crystal & space group & system & method & remark & result & measured \\
\hline
ZnGa2O4 (110) [Fd-3m]/SiC (110) [F-43m] interface & - & - & r2SCAN+rVV10 & - & work of separation 2.36 J/m2; shortest interatomic distance across the interface 1.65 Å; interface dipole Δ 0.198 eV & - \\
ScSb2 & Pnma, No. 62 & 121Sb Mössbauer spectrum & r2SCAN & - & site-averaged isomer shift δ_IS (rel. to InSb) -0.73 mm/s & - \\
corundum (Al2O3) & - & C–Ti defect pair (C_Al–Ti_Al) & r2SCAN & C_Al–Ti_Al(-1) has rearranged away from the named sites; C_Al–Ti_Al(-3) has rearranged away from the named sites & (3-/-) defect level above the top of the valence band 5.00 eV & - \\
HfGaS & P4/nmm & neutral Ga-on-S antisite, 24-atom cell, from the pure elements & HSE06 & doubtful: it includes the strain energy of another functional's geometry & ΔE_f 2.93 eV & - \\
ordered Zr2CuAuAl0.5Ga1.5 & Cmm2, No. 35 & - & r2SCAN & - & formation energy per atom -0.53 eV per atom & - \\
LiPrGe & P-62m, No. 189 & - & r2SCAN & - & N_5d(E_F) of Pr in states/(eV·Pr atom) 0.026; N_4s(E_F) of Ge in states/(eV·Ge atom) 0.00; N_4p(E_F) of Ge in states/(eV·Ge atom) 0.037 & - \\
ScInSnBr6 & P312, No. 149 & - & r2SCAN+rVV10 shifted to the HSE06 gap & - & direct optical absorption onset E_onset at 1 μm⁻¹ 3.15 eV; calculated absorption onset relative to the band gap 0.15 eV; direct optical absorption onset E_onset at 10 μm⁻¹ 3.28 eV; optical absorption coefficient for vertical transitions at a wavelength of 589 nm 0.00 per μm; theoretical maximum power conversion efficiency of a 0.5 μm thick solar cell from direct absorption 2.9 % & - \\
LiRhO2 (10-14) [R-3m] deposited on PbTiO3 (210) [P4mm] & - & - & r2SCAN+rVV10 with HSE06 band edges & - & VBO (LiRhO2 − PbTiO3) 0.16 eV; CBO (LiRhO2 − PbTiO3) 0.68 eV & - \\
Sc2O2S & P63/mmc, No. 194 & - & PET-OMat-S+D3(BJ) (machine-learned potential) & - & mean atomic volume 13.4 Å³ per atom & volume = 13.43 Å³/atom (diffraction) \\
Lu6Mg3O2N2Se6F2 & P-1 & - & r2SCAN+rVV10 & - & crystallographic density D_x 7.63 g/cm³; energy above the lowest-energy combination of other phases 44 meV/atom; atomization energy per atom 5.67 eV per atom & - \\
FeCoGaGe & F-43m, No. 216 & - & r2SCAN & - & reflectance at 450 nm 43 %; reflectance at 550 nm 51 %; reflectance at 633 nm 57 %; reflectance at 650 nm 57 % & - \\
Cr2MnRuN & Amm2 & - & r2SCAN & - & free-carrier plasma frequency 2.90 eV; rms electron group velocity at E_F 2.60 ×10⁵ m/s; ρ_0 × λ 16.2 ×10⁻¹⁶ Ω m²; min. plasma freq. 2.28 eV; highest plasma frequency ω_p in any direction 3.37 eV; electrical resistivity times electron mean free path (ρ·λ) for transport along the best axis 13.0 ×10⁻¹⁶ Ω m² & - \\
Au7Cu & Fm-3m, No. 225 & - & vdW-DF3-opt1 & without LO-TO splitting & ω_max(Γ) 166 cm-1 & - \\
ZrB2 (10-11) [P6/mmm]/BaCl2 (001) [Pnma] interface & - & - & r2SCAN+rVV10 & this method failed a lab check: work of separation & work of separation 0.732 J/m2 & - \\
NiGe2 & Cmce, No. 64 & (2 1 0) face, non-spin-polarized & RPBE & - & work function 4.39 eV & - \\
Cd4HgZnS6 & P3m1, No. 156 & fixed Cd4HgZnSe6 cell & B3LYP & - & calculated E_g 1.71 eV & - \\
half-Heusler MnCoSb & F-43m & - & the relaxation of a second structure type (r2SCAN) & - & calculated Kohn–Sham gap of the ZrBeSi-type phase 0.00 eV & - \\
C4H6CdO2S4 & C2/c & - & r2SCAN+rVV10 & - & Bader volume averaged over Cd sites 17.6 Å³; Bader volume averaged over H sites 6.0 Å³; Bader volume averaged over C sites 8.6 Å³; Bader volume averaged over O sites 12.7 Å³; Bader volume averaged over S sites 26.6 Å³ & - \\
CaNiGa & P4/nmm, No. 129 & - & r2SCAN & - & compression modulus 53 GPa & - \\
Cu2InSe2S & C2/m, No. 12 & (1 1 0) face & r2SCAN & - & surface energy per unit area 0.29 J/m2 & - \\
C20H23N3O6S2 & P1, No. 1 & - & r2SCAN+rVV10 & - & avg. Bader charge (C) 0.09 e; avg. Bader charge (H) 0.14 e; avg. Bader charge (O) -1.08 e; avg. Bader charge (N) -0.76 e; avg. Bader charge (S) 1.81 e & - \\
Y3Ge4 (001) [Cmcm]/KErTe2 (0001) [R-3m] interface & - & - & r2SCAN+rVV10 & - & shortest interatomic distance across the interface 3.35 Å; interface dipole Δ 2.50 eV & - \\
SiC & P21, No. 4 & - & r2SCAN & - & mean atomic volume 10.6 Å³ per atom & SiC (R3m): volume = 10.33 Å³/atom (diffraction) \\
Ac6UO12 & R-3, No. 148 & - & r2SCAN & - & energy separation between the two highest valence bands 0.00 eV & - \\